Computed values

* Li8GeO6 (space group P63cm): r2SCAN, of the electrons alone, at long wavelengths refractive index 1.661, birefringence 0.006
* Ba2ZrTiO6 (space group P4mm): r2SCAN, of the electrons alone, at long wavelengths refractive index 2.198, birefringence 0.078
* BaRe2O8 (space group P-3m1): r2SCAN, of the electrons alone, at long wavelengths refractive index 1.646, birefringence 0.042
* PrScO3 (space group Pnma): r2SCAN, of the electrons alone, at long wavelengths refractive index 2.136, birefringence 0.053; vs expt.: PrScO3 (Pnma): refractive index 2.2 (film, ellipsometry at 400 nm)
* Li2(BH4)Br (space group Pna2_1): r2SCAN, of the electrons alone, at long wavelengths refractive index 1.609, birefringence 0.009
* NaAlSiO4 (space group Cc): HSE06, of the electrons alone, at long wavelengths refractive index 1.505, birefringence 0.015; vs expt.: NaAlSiO4 (nepheline, P63): refractive index 1.537 (at 589 nm), size of the birefringence 0.005 (single crystal, at 589 nm)
* ordered In0.5Ga1.5Se3 (space group P1): r2SCAN, of the electrons alone, at long wavelengths refractive index 2.583, birefringence 0.090
* MgSc2O4 (space group Fd-3m): r2SCAN, of the electrons alone, at long wavelengths refractive index 1.930, birefringence 0.000